DFT results

IrCoSi (iridium cobalt silicide) [P4/nmm] by SevenNet-l3i5 (machine-learned potential) → volume per atom 12 A^3/atom
Li₃Mg₂Cu₃Ge₃ (lithium magnesium copper germanide) [Imm2] by r2SCAN+rVV10 → volume per atom 14 A^3/atom
ilmenite cobalt titanium trioxide by PET-OMat-S (machine-learned potential) → volume per atom 11 A^3/atom [measured: volume 10.31 Å³/atom (diffraction)]
Zr5Si [R32] by OFR2 → volume per atom 21 A^3/atom
InSrO₆I [P312] by HSE06 hybrid DFT → volume per atom 15 A^3/atom
BaAu₂ZnSn intermetallic [I4̄m2] by r2SCAN meta-GGA → volume per atom 25 A^3/atom
AgCd2Ga [R3m] by DFT-LDA → volume per atom 18 A^3/atom
Ca(VO)₂(PO₄)₂·4H₂O [P1] by r2SCAN+U → volume per atom 9 A^3/atom [measured: volume 9.40 Å³/atom (diffraction)]
BeHg₂PbS₄ (beryllium mercury lead sulfide) [P4̄2m] by MACE-MPA-0 (machine-learned potential) → volume per atom 25 A^3/atom
In₂Al₂PAsSb₂ [Cm], ε_[100] = -1%, uniaxial by MACE-MPA-0 (machine-learned potential) → volume per atom 28 A^3/atom
VTc₆Ge (vanadium technetium germanide) [P6̄m2] by r2SCAN meta-GGA → volume per atom 14 A^3/atom
Ga₄In₃N₆As [Cm] by DFT (PBEsol) → volume per atom 14 A^3/atom
Zr2Ta3Ge4 [P21/c] by r2SCAN meta-GGA → volume per atom 17 A^3/atom
Nb₅Co intermetallic [Cmmm] by r2SCAN meta-GGA → volume per atom 17 A^3/atom
Ga₄Fe₄MnCd₃S₁₆ [P1] by r2SCAN meta-GGA → volume per atom 22 A^3/atom
margarosanite (PbCa₂Si₃O₉) by r2SCAN meta-GGA → volume per atom 13 A^3/atom [measured: volume 13.24 Å³/atom (diffraction)]
BaLuAgS₃ (barium lutetium silver sulfide) [Cmcm], +0.5% isotropic strain within the (001) plane by MACE-MPA-0+D3(BJ) (machine-learned potential) → volume per atom 23 A^3/atom
Y3NiAl4 [Im-3m] by PET-OMAD-S (machine-learned potential) → volume per atom 20 A^3/atom
Rh₈In₄Ga₄H (rhodium indium gallium hydride) [P4/mmm], spin-restricted by r2SCAN meta-GGA → volume per atom 14 A^3/atom
NaAuPaTe₃ (sodium gold protactinium telluride) [P2₁/m] by r2SCAN+rVV10 → volume per atom 31 A^3/atom
LiNi₄O₅ (lithium nickel oxide) [I4/m] by r2SCAN meta-GGA → volume per atom 9 A^3/atom
InPSeS₃ [P1] by r2SCAN+rVV10 → volume per atom 25 A^3/atom
SnPt₄Si₃S₄ [P1] by PET-MAD-S 1.6 (machine-learned potential) → volume per atom 17 A^3/atom
ZnLaAsO [Cmcm] by r2SCAN meta-GGA → volume per atom 18 A^3/atom